r2SCAN + SOC run on MgCo2Ge in Fm-3m finished: Co orbital moment for magnetization along the a axis = 0.042 Bohr magnetons
GW (G₀W₀@r2SCAN) run on double perovskite Ba2MgTeO6 finished: calculated minimum direct band gap = 4.74 eV, quasiparticle renormalization factor Z at the VBM = 0.78, quasiparticle renormalization factor Z at the CBM = 0.84, calculated E_g (with SOC) = 4.74 eV, calculated minimum direct band gap with spin-orbit coupling = 4.74 eV
DFT-HSE06 run on KHTeOF4 in P21 finished: calculated bandgap = 6.8 eV
r2SCAN+U shifted to the HSE06 gap run on ScGaCr2O6 in R3 finished: long-wavelength refractive index = 2.10, ε_∞ = 4.39, n(589 nm) = 2.15, long-wavelength birefringence = 0.022, 589 nm birefringence = 0.021, Abbe number = 31
DFT-r2SCAN run on Ta4Si3 in Fmmm finished: ΔE_f = -0.4 eV/atom
OFR2 run on ordered Zr0.5Ti0.5N in R-3m finished: N(E) within ~0.2 eV of E_F = 0.397 states/eV per atom, mean magnitude of the group velocity on the Fermi surface = 6.754 10⁵ m/s
DFT-r2SCAN run on MgZn2Ga2 in I4/mmm finished: K_0 = 70 GPa
DFT-r2SCAN run on ZnBe2Te3 in Imm2, temperature: 300 finished: lattice contribution to the thermal conductivity at 300 K, maximized over direction (Boltzmann equation, r2SCAN functional) = 24.34 W m⁻¹ K⁻¹, average LTC at 300 K excluding isotope scattering, from r2SCAN Boltzmann transport calculations = 22.80 W m⁻¹ K⁻¹, proportion of heat-carrying phonon scattering due to four-phonon interactions in an r2SCAN BTE calculation at 300 K = 7.8 %, thermal-conductivity-weighted median phonon mean free path at 300 K from r2SCAN BTE calculations = 153.8 nm, lattice thermal conductivity κ_a at 300 K from r2SCAN BTE calculations = 18.23 W m⁻¹ K⁻¹, lattice contribution to the thermal conductivity along b at 300 K (Boltzmann transport, r2SCAN meta-GGA) = 24.34 W m⁻¹ K⁻¹
DFT-HSE06 run on perovskite CaSnO3, Ca_i defect (remark: further charges may be stable) finished: transition level ε(2+/+) measured from the VBM = 4.10 eV, transition level ε(2+/+) measured down from the CBM = 0.09 eV, transition level ε(+/0) measured from the VBM = 4.16 eV, donor ionization energy (+/0) = 0.02 eV
r2SCAN + SOC run on ordered Ba0.5Sr0.5S in R-3m, holes finished: max. power factor/τ (T = 300 K) = 16 ×10¹⁰ W/(m K² s), max. power factor/τ (T = 600 K) = 55 ×10¹⁰ W/(m K² s), max. power factor/τ (T = 900 K) = 84 ×10¹⁰ W/(m K² s)
r2SCAN+rVV10 run on Sb5O7I in P21/c finished: volume per atom = 19 Å³ per atom [measured: volume 19.20 Å³/atom (diffraction)]
DFT-r2SCAN run on BaTiTeO6 in P-31c finished: vibrational free energy F_vib at T = 50 K = 69 meV atom⁻¹, vibrational free energy F_vib at T = 100 K = 66 meV atom⁻¹, vibrational free energy F_vib at T = 200 K = 56 meV atom⁻¹, vibrational free energy F_vib at T = 298 K = 39 meV atom⁻¹, vibrational free energy F_vib at T = 600 K = -50 meV atom⁻¹, vibrational free energy F_vib at T = 1000 K = -222 meV atom⁻¹
DFT-r2SCAN run on 211 MAX phase Nb2AlC, Fe_Nb defect, sublattice concentration 1/16 finished: N(E) within ~0.4 eV of E_F = 0.362 states/eV per atom, spin polarization ratio near the Fermi energy = -3.43 %, total spin magnetic moment of the cell = 3.311 Bohr magnetons, maximum local spin moment = 2.913 Bohr magnetons
DFT-r2SCAN run on Ba2Mg4Zn3In in P-4m2 finished: ΔE_f = -0.2 eV/atom
DFT-r2SCAN run on Hf4BN3(100) surface in Pm-3m, top layer Hf2N2, then Hf2BN finished: work function φ = 2.3 eV
r2SCAN+rVV10 run on YAgUS4 in Imma finished: volume per atom = 25 Å³ per atom
r2SCAN+rVV10, against HSE06's band edges run on ordered Cd0.2Zn0.8Te in P3m1, Na_Zn defect (remark: with a trapped carrier that spread in a larger cell) finished: acceptor ionization energy ΔE_A from the valence band edge = 0.39 eV, distance of the deepest charge transition level from the closer band edge = 0.39 eV
rev-vdW-DF2 run on SnGe2Se3 in P21/m (remark: doubtful: the gap is so narrow that the bands may be crossed or inverted) finished: calculated direct gap E_g,dir = 0.167 eV
DFT-r2SCAN run on YTi2Rh3 in P4/mmm finished: average imaginary part of the interband relative permittivity (800–2500 nm) = 40
r2SCAN shifted to the HSE06 gap run on Rb2Pd3S4 in Fddd finished: long-wavelength refractive index = 2.50, ε_∞ = 6.23, n(589 nm) = 2.84, long-wavelength birefringence = 0.012, 589 nm birefringence = 0.187, direct absorption edge (α = 1 μm⁻¹) = 2.42 eV
rigid-ion Morse (force field) run on BaAl4O7 in C2/c, [001] axis strained uniaxially by +1.2% finished: volume per atom = 13 Å³ per atom
r2SCAN shifted to the HSE06 gap run on PdGeS in Pca21 finished: calculated E_onset − E_g = 0.46 eV, direct absorption edge (α = 10 μm⁻¹) = 1.20 eV, optical absorption coefficient for vertical transitions at a wavelength of 589 nm = 45 per μm, η_max of an ideal 0.5 μm thick solar cell (direct transitions only) = 9.8 %
DFT-r2SCAN run on Ba4Zn3In in I4/mmm finished: Bader volume averaged over Ba sites = 31.5 Å³, Bader volume averaged over Zn sites = 37.0 Å³, Bader volume averaged over In sites = 45.6 Å³
DFT-HSE06 run on C10H8CdCl4N2 in P21/c finished: calculated bandgap = 4.7 eV